Computed values

Sc3Pd2Ga4 [No. 12] by r²SCAN → C44 56.8 GPa, C55 72.3 GPa, C66 61.1 GPa, C15 -14.5 GPa, C25 -22.5 GPa, C35 -11.6 GPa
PtPdAgAl [P4mm], Cd substituting for Al, 1 in 8 by MS-PBEl (remark: doubtful: it includes the strain energy of another functional's geometry) → substitution energy E_sub 2.50 eV
InCl2Br [C2/m], +3% shear strain between [010] and [001] by PET-OMat-S+D3(BJ) (machine-learned potential) → lowest zone-center optical phonon frequency (negative if imaginary) 52.98 1/cm
LuNbO4 [P2/c], F on O's site, site 4g at 0.25 0.07 0.59 by r²SCAN with HSE06 band edges (remark: further charges may be stable) → zero-phonon transition energy for hole capture by the q = 0 defect 3.95 eV, reorganisation energy λ for hole capture by a centre of charge 0 0.76 eV, mean energy of the phonons coupled to hole capture by a centre of charge 0 76 meV, lower bound on the Huang–Rhys factor S for hole capture in charge state 0 10.0, luminescence peak if a centre of charge 0 captures a hole radiatively 3.18 eV
BaMgTe2 [Cmcm] by PBEsol (remark: without LO-TO splitting) → highest-frequency Γ mode without LO–TO splitting 282 1/cm
Y2FePdC [P4/mmm] by r²SCAN → L* value 75, CIELAB a* (+ red, − green) -2, b* coordinate in CIELAB colour space 7, C*ab 7
HfInSe2(11-20) [No. 160], film thickness 5.4 Å by MS0 (remark: doubtful: it includes the strain energy of another functional's geometry) → surface formation energy 0.49 J/m2
half-Heusler YNiSb(100)/rock-salt NaI(100) heterostructure by r²SCAN+rVV10 with HSE06 band edges → valence-band offset (YNiSb minus NaI) 3.51 eV, conduction-band offset (YNiSb minus NaI) -0.559 eV
LiLaNiSi [No. 216] by B3LYP (remark: doubtful: the cell is unstable against strain in DFT) → C11 140.8 GPa, C12 46.69 GPa, C44 -58.94 GPa
ZrNb4Mo [No. 12] by r²SCAN → hyperbolic bandwidth 0.00 eV, mean ε2 over 800–2500 nm (interband only, no Drude term) 58
BaCu(CO3)F2 [No. 57], T = 300 K by r²SCAN → frequency at which the normalised accumulated lattice thermal conductivity reaches 50% 47 1/cm, frequency at which the normalised accumulated lattice thermal conductivity reaches 90% 213 1/cm
ordered Cd0.2Zn0.8Se [No. 160], vacancy on the selenium sublattice, at (0, 0, 0.64) on Wyckoff site 3a, growth optimized to form this defect by r²SCAN with HSE06 band edges → charge-state +2 formation energy (EF at the VB maximum) -0.38 eV, charge-state +1 formation energy (EF at the VB maximum) 0.27 eV, charge-state 0 formation energy (EF at the VB maximum) 0.19 eV, charge-state -1 formation energy (EF at the VB maximum) 2.34 eV, charge-state -2 formation energy (EF at the VB maximum) 4.42 eV
YbPt2 [No. 227] by r²SCAN → optical absorption per unit volume of a small spherical particle in water between 400 and 700 nm 16 μm²/μm³, optical absorption per unit volume of a small spherical particle in water between 700 and 1350 nm 5.4 μm²/μm³
BaCo3(P2O7)2 [No. 14] by r²SCAN+U → largest site-resolved magnetic moment 2.64 μB, μ_0M_s 0.00 T, energy of the lowest non-ferromagnetic order relative to the ferromagnetic state -2 meV per magnetic atom
ordered Mg0.5Zn0.5SnAs2(101) [No. 82], outermost layer a half layer of As, subsurface Mg, from the bulk band edges by HSE06 → E_vac − E_VBM 4.69 eV
ScBrI2 [No. 12], P = 1.5 GPa by MACE-MPA-0+D3(BJ) (machine-learned potential) → V/N 32.3 Å³/atom
Heusler Pd2ZrAl(110), outermost layer Pd2ZrAl, subsurface Pd2ZrAl by r²SCAN → average surface stress (fxx + fyy)/2 (positive in tension) 3.5 N/m
monoclinic hafnium oxide, sulfur-calcium pair (S(O)–Ca(Hf)) by PBE0 (remark: Ca_Hf–S_O(+4) may not be converged; the host may rearrange around Ca_Hf(0)) → Eb ((Ca(Hf)-S(O))^{••••} formed from Ca(Hf)^{×} + S(O)^{••••}, energy cost of separating the pair) 3.11 eV
MgCoGa5 [P4/mmm] by r²SCAN → magnesium electric field gradient (Vzz) 0.28 ×10²¹ V/m², ηQ(Mg) 0.00, magnitude of e²qQ/h at the Mg site 1.35 MHz, highest pure quadrupole resonance frequency of magnesium 0.404 MHz, cobalt electric field gradient (Vzz) 0.33 ×10²¹ V/m², ηQ(Co) 0.00
Sc5Pt6Sn [No. 71] by r²SCAN → imaginary dielectric function ε2 (interband only) at 0.5 eV 90, imaginary dielectric function ε2 (interband only) at 0.75 eV 67, imaginary dielectric function ε2 (interband only) at 1 eV 45, imaginary dielectric function ε2 (interband only) at 1.25 eV 25, imaginary dielectric function ε2 (interband only) at 1.5 eV 15, imaginary dielectric function ε2 (interband only) at 2 eV 9.5
Cs2GaBr5 [No. 107] by HSE06 → calculated Eg^dir 3.50 eV, calculated fundamental gap including spin–orbit effects 3.47 eV
BaInAl [No. 12] by r²SCAN → reflectance at 450 nm 61 %, reflectance at 550 nm 58 %, reflectance at 633 nm 58 %, reflectance at 650 nm 57 %
V3C2Si [No. 194], neutral vacancy on the carbon sublattice, 48-atom supercell, referenced to the pure elements by HSE06 (remark: doubtful: it includes the strain energy of another functional's geometry) → defect formation enthalpy ΔHf 0.65 eV
Cu2ZrTeS2 [C2/m] by r²SCAN with spin–orbit coupling (remark: The undoped crystal's own electrons and holes change the coefficient by 10 μV/K or more up to 10¹⁹ per cm³ at 600 K and up to 10¹⁹ at 900 K, and the second set's often at heavier doping and lower temperature too. Those values hang on the gap, and on giving electrons and holes the same relaxation time. r2SCAN usually makes a gap too narrow. HSE06 gives these bands a gap of 0.65 eV) → zero-doping Seebeck coefficient at 300 K in the third most conductive principal direction -394 μV/K, zero-doping Seebeck coefficient at 600 K in the third most conductive principal direction -288 μV/K, zero-doping Seebeck coefficient at 900 K in the third most conductive principal direction -232 μV/K
AgMg2InTe4 [I-42m] by r²SCAN+rVV10 → slope of ω(P) for the highest-energy phonon 8.0 cm-1/GPa, mode Grüneisen parameter γ of the highest optical phonon 1.27, lowest mode Grüneisen parameter γi, excluding modes below 50 cm-1 -1.3, bulk modulus B 41 GPa
Sr2La6Cu3IrO16 [No. 12] by HSE06 → calculated VBM–CBM gap 1.61 eV
Ta2NbW3Mo6(100) [No. 71], outermost layer Ta2NbW3Mo6, subsurface Ta2NbW3Mo6 by r²SCAN → surface formation energy 3.12 J/m2
ordered NaBa0.5Sr0.5BO3 [No. 8], biaxially strained by -2% in the (100) plane by PBEsol → calculated Eg^dir 3.828 eV
VNi5Pt2 [No. 55] by r²SCAN → V/N 12.0 Å³/atom
AuAlTe2 [No. 122] by r²SCAN → ΔHf -0.35 eV atom⁻¹
ZrBi [No. 198] by HSE06 → V/N 24.1 Å³/atom; vs measured: ZrBi (Cmcm): volume = 24.80 Å³/atom (293 K, diffraction)
sulvanite Cu3NbTe4 by r²SCAN (remark: signs depend on the cell's orientation) → SHG coefficient d14 -35.3 pm/V